compound & method & conventional cell volume [Å³] \\
\hline
Mg2SiO4 (Imma, Z = 8, diffraction) & experiment & 538.4 \\
Pr2AlCo2 (Immm, Z = 2, diffraction) & experiment & 202.6 \\
CeVO4 (zircon, I41/amd, Z = 4, 300 K, neutron powder diffraction) & experiment & 356 \\
Fe2O3 (corundum-type alpha, R-3c, hexagonal axes, Z = 6, hexagonal setting, powder XRD) & experiment & 302 \\
NbS2 (3R, R3m, hexagonal axes, 9 atoms per cell) & experiment & 171 \\
ThTeO (P4/nmm, 6 atoms per cell, diffraction) & experiment & 128.8 \\
Pt3In7 (D8f, Im-3m, Z = 4) & experiment & 835.9 \\
CdSiP2 (I-42d, 16 atoms per cell) & experiment & 336.8 \\
Mg2Ce (C15, Fd-3m, Z = 8) & experiment & 663.1 \\
Pr4Te3N2 (Pnma, Z = 4, single crystal, single-crystal X-ray diffraction) & experiment & 974.4 \\
NpPd3 (P63/mmc, 16 atoms per cell, polycrystal, 295 K, powder X-ray diffraction) & experiment & 274.7 \\
NaLiZrSi6O15 (Cmce, 192 atoms per cell, diffraction) & experiment & 2528 \\
NiH8I2O10 (P21/c, 42 atoms per cell, diffraction) & experiment & 451.4 \\
KBr (fcc, Fm-3m, 8 atoms per cell, 0 K, extrapolated from room temperature to static limit, zero-point motion removed) & experiment & 278.4 \\
PdBiTe (cobaltite type, P213, 12 atoms per cell) & experiment & 294.9 \\
Tl(CuS)2 (I4/mmm, 10 atoms per cell, diffraction) & experiment & 190.9 \\
ZrAl3 (L1_2, Pm-3m, 4 atoms per cell) & experiment & 67.57 \\
TmN (Fm-3m, 8 atoms per cell, powder) & experiment & 111.3 \\
(NH4)2CuBr4(H2O)2 (H4_1 (K2CuCl4(H2O)2 type), P42/mnm, 42 atoms per cell) & experiment & 535.6 \\
CuCr2S4 (spinel, Fd-3m, 56 atoms per cell) & experiment & 947 \\
NiTe2 (melonite, cadmium iodide type, P-3m1, Z = 1) & experiment & 68.81 \\
LaB4 (tetragonal, P4/mbm, 20 atoms per cell) & experiment & 224 \\
YCo2Ge2 (ThCr2Si2-type tetragonal, I4/mmm, Z = 2, 300 K, powder x-ray diffraction) & experiment & 158.6 \\
OsTi (B2, Pm-3m, Z = 1) & experiment & 29.13 \\
GdH3 (P-3c1, Z = 6, diffraction) & experiment & 243.2 \\
Mo4O11 (Pnma, Z = 4, diffraction) & experiment & 902.4 \\
C5H4O (P21, Z = 4, 200 K, diffraction) & experiment & 388.1 \\
IrSb (NiAs type, P63/mmc, Z = 2, 298 K) & experiment & 75.66 \\
CdSnF6 (R-3, hexagonal axes, Z = 3, diffraction) & experiment & 361.4 \\
BiH14C4I5N2 (Pna21, 104 atoms per cell, 200 K, diffraction) & experiment & 1691 \\
SrAg4Sb2 (trigonal CaCu4P2-type, R-3m, hexagonal axes, 21 atoms per cell, hexagonal setting, X-ray diffraction) & experiment & 487.1 \\
CdCr2Se4 (cubic spinel, Fd-3m, 56 atoms per cell, 300 K, X-ray diffraction) & experiment & 1239 \\